crystal	space group	system	lab value	method	remark	result
orthorhombic BaCl2·H2O	Pnma	S incorporated on the Cl sublattice (SCl), site 4c at 0.38 0.25 0.83	-	r2SCAN with HSE06 band edges	further charges may be stable	number of unpaired electrons in the +3 charge state 0.00; number of unpaired electrons in the +1 charge state 0.00; number of unpaired electrons in the 0 charge state 1; number of unpaired electrons in the -1 charge state 0.00
orthorhombic Ti3O4	Fmm2	-	-	r2SCAN+U	-	elastic stiffness C44 63.7 GPa; elastic stiffness C55 180 GPa; elastic stiffness C66 89.0 GPa
monoclinic GaNaAs	C2/m	-	-	DFT-r2SCAN	-	lowest optical phonon frequency at Γ (imaginary shown as negative) 84.68 cm-1
C4H7NO2S	P212121	-	-	r2SCAN+rVV10	-	elastic stiffness C44 11.9 GPa; elastic stiffness C55 9.5 GPa; elastic stiffness C66 8.0 GPa
hexagonal RhLi	P-6m2	-	-	DFT-r2SCAN	-	T_N 162 K; mean-field ordering temperature 214 K; θ_CW 196 K; magnon energy bandwidth 459 meV; speed of the fastest magnons 27 km/s; slowest magnon speed 8.5 km/s
triclinic C20H14N4O4	P-1	-	volume 10.17 Å³/atom (173 K, diffraction)	r2SCAN+rVV10	-	atomic volume 9.8 Å³ per atom
AlTe	C2/m	-	-	r2SCAN+rVV10	-	electron m* at 3° relative to [10−1] 0.43 mₑ; effective mass of electrons along the crystallographic b axis 0.59 mₑ; m_e* (25° from c*) 1.1 mₑ
hexagonal In2IrMg6	P-62m	-	-	DFT-r2SCAN	-	atomic volume 20.6 Å³ per atom
tetragonal BiZrHf	I4mm	neutral Zr-on-Bi antisite defect (ZrBi), 27-atom cell, from the pure elements	-	OFR2	doubtful: it includes the strain energy of another functional's geometry	E_form 1.36 eV
tetragonal Al2GaN3	I4/mmm	-	-	PET-OMat-S (machine-learned potential)	-	atomic volume 8.9 Å³ per atom
Cs3Rb2TlBr6	C2/m	-	-	r2SCAN+rVV10	-	ratio of bulk to shear moduli (K/G) 2.48; speed of longitudinal sound waves 2.43 km/s; transverse acoustic velocity 1.25 km/s; v_m 1.40 km/s; Debye temperature (Θ_D) 119 K; amorphous limit of the lattice thermal conductivity 0.22 W/(m K)
orthorhombic Pt2Mo	Immm	-	volume 14.77 Å³/atom (diffraction)	rev-vdW-DF2	-	atomic volume 15.2 Å³ per atom
triclinic Rh3PtO7	P-1	-	-	DFT-r2SCAN	-	net magnetic moment μ 0.00 μ_B/atom
rhombohedral Bi3Sn4	R-3m	-	-	r2SCAN+rVV10	-	CIELAB lightness L* 97; colour parameter a* 0.00; b* coordinate in CIELAB colour space 0.00; chroma C* 0.00
amorphous Ti65Al35 oxide	-	-	-	r2SCAN+rVV10	a learned potential made the glass	⟨Z*⟩ of Al 3.24 e; ⟨Z*⟩ of O -2.36 e; ⟨Z*⟩ of Ti 4.90 e
Nowotny–Juza lithium zinc nitride	-	-	-	DFT-HSE06	-	net magnetic moment μ 0.00 μ_B/atom